DFT results

* TiPt4Al3 (P4/mmm): BLYP theoretical E_gap 0.00 eV
* HgMgTe2 (#160): an optimally tuned hybrid with spin-orbit coupling theoretical E_gap 1.18 eV
* Pd2Ti3Si3 (#63): HSE06 hybrid DFT theoretical E_gap 0.00 eV
* Sn2GeSi (#115): WC theoretical E_gap 0.00 eV
* Pu2Tl2Cl7 (#65): HSE06 hybrid DFT theoretical E_gap 0.00 eV
* Ga2YSi2 (#12): HSE03 theoretical E_gap 0.00 eV
* NpPd2Cs2Se4 (#12): HSE06 hybrid DFT theoretical E_gap 0.00 eV
* CrAuF6 (#148): HSE06 hybrid DFT theoretical E_gap 2.32 eV
* rhombohedral indium monoselenide: revM11 theoretical E_gap 5.06 eV [experimental value: band gap 1.35 eV (at an unstated temperature, from exciton peaks in transmission)]
* Mo2UNa2O10 (#19): HSE06 hybrid DFT theoretical E_gap 4.24 eV
* FeKBr3 (#62): HSE06 hybrid DFT theoretical E_gap 3.77 eV
* RhCoSi4 (#123): HSE06 hybrid DFT theoretical E_gap 0.00 eV
* UGd2O6 (#71): HSE06 hybrid DFT theoretical E_gap 3.04 eV
* KEuP3O9 (P-6c2): HSE06 hybrid DFT theoretical E_gap 2.62 eV
* Ag2HgSI2 (Cmc21), start: HSE06: GW (G0W0@HSE06) theoretical E_gap 2.93 eV
* Ni2HfP2 (#164): vdW-DF3-opt2 theoretical E_gap 0.00 eV